When PdCo6 [C2/m] is calculated with GGA-PBEsol, the total magnetic moment per atom is 1.49 μB per atom.
We ran r²SCAN on ferroselite (FeSe₂) and found that its total magnetic moment per atom is 0.00 μB per atom.
We ran optB88-vdW on NiIr₂ [P-3m1] (in the RuIr₂ lattice) and found that its total magnetic moment per atom is 0.17 μB per atom.
We ran r²SCAN on Hf₄Fe₃Ru [P4/mmm] and found that its total magnetic moment per atom is 0.00 μB per atom.
When TaWN₂ [P-6m2] is calculated with r²SCAN, the total magnetic moment per atom is 0.00 μB per atom.
When Cu₂V₆O₁₅ [P-1] is calculated with r²SCAN (remark: the magnetic order is undecided), the total magnetic moment per atom is 0.03 μB per atom.
When PbFe₂O₄ [P1] is calculated with HSEsol, the total magnetic moment per atom is 0.00 μB per atom.
We ran HSE on CuHgSe₂ [I-42d] and found that its total magnetic moment per atom is 0.10 μB per atom.
When FePt₃ [I4/mmm] is calculated with r²SCAN, the total magnetic moment per atom is 1.07 μB per atom. Experiment gives Fe0.25Pt0.75 (alloy, Fm-3m) a saturation moment per atom of 0.94 μB (4.2 K, magnetization).
When AgIn₂₇As₂₇I [R3] is calculated with HSEsol, the total magnetic moment per atom is 0.00 μB per atom.
When Fe₃Co₅ [P4/mmm] is calculated with r²SCAN, the total magnetic moment per atom is 2.26 μB per atom.
We ran WC on the (110) surface of L10 FeNi [P4/mmm] (5.2 Å film) and found that its total magnetic moment per atom is 1.78 μB per atom.